Calculated properties

formula  symmetry  system  functional  result  experiment
monoclinic SrGeO3  C2/c  -  DFT-r2SCAN  compression modulus 84 GPa  SrGeO3 (Pm-3m): bulk modulus 203 GPa (powder, synchrotron X-ray diffraction at 22-55 GPa)
CuAl2(110) with a TiSi2(010) [Cmcm] overlayer  -  -  r2SCAN+rVV10  interfacial work of separation 2.71 J m-2; shortest nearest-neighbour distance across the interface 2.61 angstrom; work function of TiSi2 minus that of CuAl2 -0.394 eV  -
tetragonal Sr4YbF10  I4/mmm  -  DFT-r2SCAN  plasma frequency 0.60 eV; root-mean-square Fermi velocity 1.37 ×10⁵ m/s; ρ·λ 406 ×10⁻¹⁶ Ω m²; lowest Drude plasma frequency 0.52 eV; largest principal value of ω_p 0.63 eV; resistivity–mean free path product along the best axis 362 ×10⁻¹⁶ Ω m²  -
Mn8C  Fm-3m  -  MACE-MPA-0 (machine-learned potential)  longitudinal sound velocity v_l (polycrystalline) 5.988 km s⁻¹; polycrystalline shear wave velocity 3.059 km s⁻¹; Debye temperature from elastic wave velocities 461.3 K  -
Ti3Ga2N  P4132  (111) surface  DFT-r2SCAN  surface energy γ 2.0 J m-2  -
Na2MnI2Cl2  C2/m  -  r2SCAN+U+rVV10  effective mass of holes in the b direction 0.49 m0; hole effective mass at 2° from the a axis 5.8 m0; hole mass 2° off the ab-plane normal 26 m0  -
V4SiAs2  I4/mcm  -  DFT-r2SCAN  modulus of rigidity (G) 92.3 GPa; Young modulus 216 GPa; Poisson ratio 0.17; theoretical density 6.15 g/cm³; bulk modulus B 110 GPa; universal anisotropy index (5G_V/G_R + K_V/K_R − 6) 0.18  -
monoclinic BaSn3S4  P2_1/c  -  r2SCAN+rVV10  modulus of rigidity (G) 18 GPa; Young modulus 47 GPa  -